Ge
functional: r2SCAN, harmonic
r2SCAN ratio of the top to the bottom of the first phonon gap (1 if gapless): 1
DFT-r2SCAN zero point energy: 35.5 meV/atom
lattice vibrational entropy (r2SCAN, T = 298 K): 31.2 J/(mol K)
expt.: standard entropy = 31.1 J/(mol K) (cubic, 298 K)

Sr6Bi2PS (space group P21/c)
functional: r2SCAN+rVV10
energy above hull (E_hull): 86 meV/atom
cohesion energy: 3.68 eV per atom
density of states at the Fermi level: 0.30 per eV per atom
γ_bare: 7.1 mJ/(mol K²)
density ρ: 4.65 g/cc
heat of formation with spin-orbit effects included: -1.333 eV per atom

La2Pd6B (space group R-3m, rhombohedral)
functional: r²SCAN
energy above hull (E_hull): 10 meV/atom
cohesion energy: 5.06 eV per atom
density of states at the Fermi level: 0.26 per eV per atom
γ_bare: 5.40 mJ/(mol K²)
density ρ: 9.79 g/cc

Ag5Au2 (space group C2/c, monoclinic)
functional: r2SCAN, harmonic, at constant volume
harmonic heat capacity CV at 298 K (r2SCAN): 170.8 J/(mol K)

layered perovskite Sr2TiO4
functional: a learned potential, harmonic, at constant volume, on a structure that the potential relaxed and DFT didn't
harmonic heat capacity at 298 K by a learned potential: 142.1 J/(mol K)
expt.: heat capacity = 34.34 cal/(mol K) (298 K)

TaRh, (001)-oriented slab, approximately 11 Å in thickness, {0001}-oriented with respect to the parent hexagonal axes
functional: PBEsol+DMFT
γ: 3.772 mJ/(mol K²)

Ba2CePaN4 (space group P2/m, monoclinic)
functional: r²SCAN
energy above hull (E_hull): 3 meV/atom
cohesion energy: 5.61 eV per atom
density of states at the Fermi level: 0.46 per eV per atom
γ_bare: 8.72 mJ/(mol K²)
density ρ: 7.90 g/cc
heat of formation with spin-orbit effects included: -1.431 eV per atom

TiTaNbRh (space group F-43m, cubic)
functional: r²SCAN
energy above hull (E_hull): 83 meV/atom
cohesion energy: 6.48 eV per atom
density of states at the Fermi level: 0.95 per eV per atom
γ_bare: 8.96 mJ/(mol K²)
density ρ: 10.94 g/cc
heat of formation with spin-orbit effects included: -0.358 eV per atom

Ni4InSn2Sb (space group I4/mmm)
functional: PBEsol+DMFT
γ: 14.896 mJ/(mol K²)

FrNp2F8 (space group C2/m, monoclinic)
functional: r²SCAN
energy above hull (E_hull): 2 meV/atom
density of states at the Fermi level: 0.77 per eV per atom
γ_bare: 19.9 mJ/(mol K²)
density ρ: 7.57 g/cc
heat of formation with spin-orbit effects included: -3.896 eV per atom

CrB2 (space group P63/mmc, hexagonal), double counting: fixed, bands: r2scan, kelvin: 600
functional: r2SCAN+DMFT at 600 K with a fixed double counting, paramagnetic
DMFT spectral gap in the paramagnetic state: 0.0 eV
DMFT mass renormalization: 1.24
DMFT Sommerfeld coefficient Cel/T per formula unit: 3.0 mJ/(mol K²)
maximum single-axis long-lived local moment of the paramagnetic phase from DMFT: 0.17 μB
largest equal-time local moment ⟨m_z²⟩^(1/2) from dynamical mean-field theory (DMFT): 1.85 μB
expt.: CrB2 (P6/mmm): band gap = 0 eV (a metal, no gap), Sommerfeld coefficient = 13.59 mJ/(mol K²)

spinel Mg2SiO4
functional: r²SCAN
vibrational entropy at 50 K: 0.7 J/(mol K)
vibrational entropy at 100 K: 8.4 J/(mol K)
vibrational entropy at 200 K: 42.7 J/(mol K)
vibrational entropy at 298 K: 81.9 J/(mol K)
vibrational entropy at 600 K: 177.1 J/(mol K)
vibrational entropy at 1000 K: 259.7 J/(mol K)
expt.: standard entropy = 82.7 J/(mol K) (ringwoodite, 298 K, calorimetry)

NbRh2Cu (space group Fm-3m, cubic)
functional: PBEsol+DMFT
γ: 3.176 mJ/(mol K²)

HfPdAg (space group C2/m, monoclinic)
functional: r²SCAN
energy above hull (E_hull): 6 meV/atom
cohesion energy: 4.93 eV per atom
density of states at the Fermi level: 0.33 per eV per atom
γ_bare: 2.34 mJ/(mol K²)
density ρ: 12.35 g/cc
heat of formation with spin-orbit effects included: -0.489 eV per atom

SrCoRuSi2 (space group I-4m2, tetragonal)
functional: r²SCAN
energy above hull (E_hull): 19 meV/atom
cohesion energy: 5.02 eV per atom
density of states at the Fermi level: 0.44 per eV per atom
γ_bare: 5.20 mJ/(mol K²)
density ρ: 5.78 g/cc

HoRhSi (space group Pnma, orthorhombic)
functional: r²SCAN
energy above hull (E_hull): 0.0 meV/atom
density of states at the Fermi level: 0.41 per eV per atom
γ_bare: 2.91 mJ/(mol K²)
density ρ: 9.28 g/cc